Calculated properties

Crystal	Symmetry	Method	Volume per atom [Å³/atom]	experimental value
Ba<sub>2</sub>TiS<sub>4</sub>	No. 14	r2SCAN+rVV10	27.5	Ba2TiS4 (Pnma): volume 27.27 Å³/atom (diffraction)
LaTiTeO<sub>6</sub>	No. 149	r2SCAN	13.9	-
ordered In<sub>0.5</sub>Al<sub>0.5</sub>Sb	No. 26	r2SCAN+rVV10	31.7	-
ordered BaYAgS<sub>2</sub>Te<sub>0.5</sub>Se<sub>0.5</sub>	No. 38	r2SCAN	27.2	-